Calculated properties

formula	symmetry	case	theory	remark	result	expt.
Ta4W3	I4/mmm	-	HSE06	-	heat of formation -0.08 eV atom⁻¹	-
amorphous 40P2O5–20Al2O3–35Na2O–5K2O (mol%)	-	-	r2SCAN+rVV10	a learned potential made the glass; this method failed its lab check; its conductivities tend to be low	Allen-Feldman thermal conductivity at 300 K 0.648 W m⁻¹ K⁻¹; thermal diffusivity α at 300 K 0.313 mm²/s	-
Rh2TaSi	I4/mmm	-	r2SCAN	-	4d-projected electron count per Rh site in the occupied bands 8.3; occupied Rh 4d band center relative to the Fermi level -3.46 eV; 5d-projected electron count per Ta site in the occupied bands 3.9; occupied Ta 5d band center relative to the Fermi level -3.69 eV; 3p-projected electron count per Si site in the occupied bands 2.9; occupied Si 3p band center relative to the Fermi level -4.64 eV	-
ZrAu2Al	Fm-3m	(110)-oriented surface, 9.3 Å film	SevenNet-l3i5 (machine-learned potential)	-	surface energy γ 1.01 J/m2	-
Na2PtH6	Fm-3m	interstitial Pt, in equilibrium with the phases into which the crystal would decompose	r2SCAN with HSE06 band edges	-	formation energy E_f of the defect with charge +4 for a Fermi level at the top of the valence band -2.54 eV; formation energy E_f of the defect with charge +3 for a Fermi level at the top of the valence band -3.54 eV; formation energy E_f of the defect with charge +2 for a Fermi level at the top of the valence band -2.87 eV; formation energy E_f of the defect with charge +1 for a Fermi level at the top of the valence band -0.90 eV; formation energy E_f of the defect with charge 0 for a Fermi level at the top of the valence band 1.74 eV; formation energy E_f of the defect with charge -1 for a Fermi level at the top of the valence band 5.73 eV	-
La2PtCuAu	P2_1/m	-	r2SCAN	-	EFG Vzz (Cu) -2.84 ×10²¹ V/m²; Cu-site field-gradient asymmetry parameter 0.78; Cu quadrupolar coupling magnitude 15.1 MHz; highest Cu NQR frequency 8.29 MHz	-
AuVO4	P4/n	-	the learned potential PET-OMATPES, at its own relaxed structure and not DFT's	-	MLIP-relaxed volume 15.45 A^3/atom; ML-potential energy of formation for structures optimised with the same potential -1.417 eV atom⁻¹; ΔE_MLIP vs. competing phases (all phases MLIP-relaxed) 21 meV atom⁻¹	-
YNiGe3	Cmmm	-	r2SCAN0	-	Debye characteristic temperature 424 K	Debye temperature 236 K (from the heat capacity, on a single crystal)
c-BN(110)/fcc Pt(100)	-	-	r2SCAN+rVV10	this method missed its lab check	out-of-plane static dielectric constant of the film 7.14	-
YAgSnS3	P2_1/m	-	r2SCAN + SOC	-	energy separation of the spin-split valence bands 0.00 meV; valence-band linear Rashba/Dresselhaus spin-splitting coefficient 0.00 eV Å; conduction-electron spin splitting 0.00 meV; spin-splitting parameter α of the conduction band 0.00 eV Å	-
FrCuScF6	Imma	-	r2SCAN	-	atomic volume 16.7 A^3/atom	-
YPdGa6	P4/mmm	-	PBEsol	-	lowest Γ-point phonon frequency excluding acoustic modes (imaginary reported as negative) 31.95 cm^-1	-
La3AsO3	C2/m	-	r2SCAN	-	4p-projected electron count per As site in the occupied bands 4.0; arsenic 4p band centre (filled states only, valence band top at zero) -1.37 eV; 2p-projected electron count per O site in the occupied bands 4.7; oxygen 2p band centre (filled states only, valence band top at zero) -4.21 eV	-
BiCuPtSe3	P212121	-	r2SCAN shifted to the HSE06 gap + SOC	-	calculated optical absorption onset relative to Eg 0.06 eV; photon energy at which the direct absorption coefficient reaches 10 μm⁻¹ 1.15 eV; optical absorption coefficient for vertical transitions at a wavelength of 589 nm 56 per μm; theoretical maximum power conversion efficiency of a 0.5 μm thick solar cell from direct absorption 24.9 %	-
CuAuAl2S4	I-42m	-	r2SCAN	without LO-TO splitting	highest-frequency Γ mode without LO–TO splitting 442 cm^-1	-
Ca3AlN3	Cmce	at 300 K	r2SCAN	-	3rd-order/2nd-order force ratio in percent for thermal displacements with classical statistics 15; four-phonon percentage of the total scattering rate of heat-carrying phonons 7; tunnelling contribution as a percentage of thermal conductivity 16	-